DFT results

Task: estimate the GGA-PBEsol result for Au3Mg (I4/mmm) (+1% [001] uniaxial strain).
Answer: volume 17.1 Å³/atom
As measured, unstrained Au3Mg (Cmcm) has a volume of 16.92 Å³/atom (diffraction).

Task: estimate the GGA-PBEsol result for TaMoZn4 (F-43m).
Answer: volume 13.9 Å³/atom

Q: What does r²SCAN give for NiCu2Al6 (Immm)?
A: The volume is 15.5 Å³/atom.

Q: What does PET-OMat-S (machine-learned potential) give for Ag3AuTe2 (R32)?
A: The volume is 30.1 Å³/atom.
When Ag3AuTe2 (I4132) is measured, the volume is 23.30 Å³/atom (diffraction).

Q: What does BEEF-vdW give for PtAlO2 (R-3m)?
A: The volume is 10.8 Å³/atom.

Q: What does r²SCAN give for KTlI2 (R-3m) (under 6 GPa)?
A: The volume is 34.9 Å³/atom.

Q: What does PET-MAD-S 1.6 (machine-learned potential) give for Pb2SnSTe2 (I4/mmm) (under 4.5 GPa)?
A: The volume is 29.2 Å³/atom.

Task: estimate the rSCAN result for Ru2Ge (P-62m).
Answer: volume 14.3 Å³/atom

Q: What does GGA-PBEsol give for W2NiAl3 (R-3m) (-4.5% [0001] uniaxial strain)?
A: The volume is 13.2 Å³/atom.

Task: estimate the r2SCANh result for CuGa5Se8 (P-42m).
Answer: volume 23.8 Å³/atom

Q: What does r²SCAN give for Ir6ZnGa5 (Cmmm)?
A: The volume is 13.7 Å³/atom.

Q: What does HSE give for Hg2SiS4 (I-42m)?
A: The volume is 25.0 Å³/atom.

Q: What does LAK give for Mg15Zn16Al2Si31P64 (C2)?
A: The volume is 20.3 Å³/atom.

Q: What does GGA-PBEsol give for Cu3InS6 (Cmmm)?
A: The volume is 17.8 Å³/atom.

Q: What does r²SCAN give for Ti2Zn2In (I4/mmm)?
A: The volume is 16.6 Å³/atom.

Q: What does r²SCAN give for Hf2TaC2N (R-3m)?
A: The volume is 11.7 Å³/atom.